DFT results

orthorhombic intermetallic ScMnFe2Co2 (Imm2); DFT-PBEsol; bulk modulus B0 144 GPa
AgV(SO4)2 (R-3); r²SCAN+U; elastic constant C11 109 GPa; elastic constant C12 37.0 GPa; elastic constant C13 29.0 GPa; elastic constant C33 40.8 GPa; elastic constant C44 31.0 GPa; elastic constant C14 1.2 GPa
orthorhombic intermetallic Sc6FeCo5 (Immm); DFT (r2SCAN); relative change in magnetic moment per unit volumetric strain, (dM/M)/(dV/V) 1.65; bulk modulus B 97.4 GPa
MgAg2SiS4 (I-4); PET-OMat-S (machine-learned potential); lowest optical-branch frequency at the BZ center (negative for an imaginary mode) 35.60 cm⁻¹; average lattice thermal conductivity at room temperature 0.744 W/m-K; κL perpendicular to c at room temperature 0.760 W/m-K; c-axis component of the lattice thermal conductivity tensor at room temperature 0.712 W/m-K; average lattice thermal conductivity of the isotopically pure crystal at room temperature 0.748 W/m-K
monoclinic Tl3Ce2NpS6 (thallium cerium neptunium sulfide) (C2/m); r²SCAN+rVV10 (remark: One compound that might be among its lowest competing phases, CeNpS3 (from Alexandria, space group Pnma, with 20 atoms in its primitive cell), went uncalculated, so the energy above the hull may be too low); distance to the convex hull 2 meV atom⁻¹
orthorhombic Ag2GeSiS4 (Fmm2); DFT-PBEsol; volume 20.7 Å³ per atom
ZrAlFe3Co (R3m); PET-OMat-S (machine-learned potential) (remark: not the ground state); elastic modulus C44 67.85 GPa; maximum zone-centre vibrational frequency of the computational cell 349.4 cm⁻¹; polycrystalline Poisson's ratio ν (Hill average) 0.225; longitudinal wave velocity of the polycrystalline aggregate 5.331 km s⁻¹; aggregate shear-wave velocity VS 3.177 km s⁻¹; elastic-constant Debye temperature TD 443.0 K
K4La3ScS8 (R-3m); r²SCAN+rVV10; electron effective mass in the ab plane 0.66 mₑ; electron m* (∥ c) 1.2 mₑ
AlSb0.6875As0.3125–GaSb heterointerface on InAs(110); HSE06 with spin–orbit coupling; conduction band offset ΔEc (positive if lower in the first layer) -0.271 eV; valence band offset ΔEv (positive if lower in the second layer) -0.592 eV; calculated band gap Eg of the first layer 1.48 eV; calculated band gap Eg of the second layer 0.619 eV
InVO4 (Cmcm), +1.5% shear strain between [010] and [001]; PET-OMat-S (machine-learned potential) (remark: without LO-TO splitting); highest optical phonon frequency at Γ 896 cm⁻¹; vs expt.: unstrained InVO4 (Cmcm): highest zone-centre phonon = 918 cm⁻¹ (Raman)
Mg7Zn (I4/mmm); DFT (r2SCAN); elastic constant C11 58.3 GPa; elastic constant C12 27.2 GPa; elastic constant C13 39.6 GPa; elastic constant C33 44.9 GPa; elastic constant C44 30.9 GPa; elastic constant C66 27.6 GPa
cubic Si(111)/cubic BP(111)B heterojunction, fit 2; r²SCAN+rVV10 with HSE06 band edges; valence band offset ΔEv (positive if lower in the substrate) 0.535 eV; conduction band offset ΔEc (positive if lower in the substrate) -0.300 eV
tetragonal KRbH2F4 (I422), pressurized to 8 GPa; DFT (LDA); lowest optical-branch frequency at the BZ center (negative for an imaginary mode) 48.62 cm⁻¹; average high-frequency dielectric constant 2.188; direction-averaged n(0) 1.479; linear birefringence (e-ray index minus o-ray index) -0.013
rhombohedral La6WO12 (lanthanum tungsten oxide) (R-3); Boltzmann equation in the hybrid HSE06; relative weight of the Wigner coherence term in κ_lat at room temperature (BTE with the HSE06 hybrid functional) 14.73 %; max-to-min anisotropy ratio of the phonon thermal conductivity at room temperature from HSE06 BTE calculations 1.17; lowest directional lattice thermal conductivity at room temperature from the Boltzmann transport equation with HSE06 2.83 W/m-K; mode-averaged relative phonon linewidth ⟨Γ/ω⟩ (HSE06 + BTE, 300 K) 3.09 %; average lattice thermal conductivity at room temperature from the Boltzmann transport equation (HSE06) 2.99 W/m-K; average lattice thermal conductivity at room temperature for a grain size of 20 nm (HSE06) 1.61 W/m-K
monoclinic K2PbHfTe4 (potassium lead hafnium telluride) (P2/m); r²SCAN shifted to the HSE06 gap with spin–orbit coupling; calculated blueshift of the absorption onset from the bandgap 0.36 eV; direct absorption edge (α = 10 μm⁻¹) 1.91 eV; ideal solar cell efficiency for a 0.5 μm thick absorber with direct absorption only 19.1 %
tetragonal CaAg2InS4 (calcium silver indium sulfide) (I-42m); DFT (r2SCAN); EFG Vzz (Ag) 13.1 ×10²¹ V/m²; quadrupole asymmetry parameter for silver 0.00; EFG Vzz (Ca) -2.28 ×10²¹ V/m²; quadrupole asymmetry parameter for calcium 0.00; absolute value of eQV_zz/h at the calcium nucleus 2.25 MHz; highest NQR transition frequency for Ca 0.482 MHz
monoclinic Mg2AsPO7 (Cm); DFT (r2SCAN); frequency of the strongest Raman-active phonon 851 cm⁻¹; integrated intensity of the strongest Raman line as a percentage of the total 27; Raman scattering efficiency S of the strongest mode 55 ×10⁻⁹ per cm per sr; total Raman scattering efficiency 200 ×10⁻⁹ per cm per sr; average high-frequency dielectric constant ε∞ 2.80
tetragonal Zn2GeSiN4 (I-42m); DFT (r2SCAN); maximum squared thickness-shear coupling factor 0.9 %; largest effective transverse piezoelectric coefficient of a clamped film 0.33 C/m2; largest piezoelectric energy harvesting (PEH) figure of merit 1.3 GPa
InGaP2(110)/CuAl interface; DFT (r2SCAN); energy per unit interface area 0.97 J/m²
orthorhombic intermetallic Y6Rh5Pt (Cmmm); DFT (r2SCAN); imaginary part of the interband dielectric function at 0.5 eV 95; imaginary part of the interband dielectric function at 0.75 eV 41; imaginary part of the interband dielectric function at 1 eV 28; imaginary part of the interband dielectric function at 1.25 eV 21; imaginary part of the interband dielectric function at 1.5 eV 16; imaginary part of the interband dielectric function at 2 eV 8.6
diindium pentatelluride(I); r²SCAN with spin–orbit coupling (remark: The undoped crystal's own electrons and holes change the coefficient by 10 μV/K or more up to 10¹⁸ per cm³ at 900 K, and the second set's often at heavier doping and lower temperature too. Those values hang on the gap, and on giving electrons and holes the same relaxation time. r2SCAN usually makes a gap too narrow. HSE06 gives these bands a gap of 1.22 eV); intrinsic Seebeck coefficient along the direction of highest electrical conductivity at 600 K -307 μV/K; intrinsic Seebeck coefficient along the direction of highest electrical conductivity at 900 K -238 μV/K; intrinsic S at T = 600 K along the principal axis with the smallest σ -245 μV/K; intrinsic S at T = 900 K along the principal axis with the smallest σ -230 μV/K
LaNiRhSbP (P4/nmm); DFT (r2SCAN); La 5d PDOS at EF (states/eV/La atom) 0.38; La 4f PDOS at EF (states/eV/La atom) 0.082; Ni 3d PDOS at EF (states/eV/Ni atom) 0.60; Rh 4d PDOS at EF (states/eV/Rh atom) 0.24; Sb 5s PDOS at EF (states/eV/Sb atom) 0.016; Sb 5p PDOS at EF (states/eV/Sb atom) 0.33
orthorhombic intermetallic PdAu6In (Amm2); DFT (r2SCAN); free-carrier plasma frequency 6.79 eV; rms Fermi velocity ⟨v_F²⟩^(1/2) 10.0 ×10⁵ m/s; λ × ρ0 11.4 ×10⁻¹⁶ Ω m²; ħω_p,min 5.89 eV; largest principal plasma frequency 7.63 eV; ρλ product along the best axis 9.54 ×10⁻¹⁶ Ω m²
Ru4Rh3Pt2 (C2/m); DFT (r2SCAN) (remark: metallic, and in good metals electrons carry most of the heat); bulk/shear modulus ratio 1.69; longitudinal elastic wave velocity (vl) 6.09 km s⁻¹; S-wave velocity VS 3.50 km s⁻¹; mean sound velocity vm 3.89 km s⁻¹; θD 481 K; minimum lattice thermal conductivity 1.3 W/m-K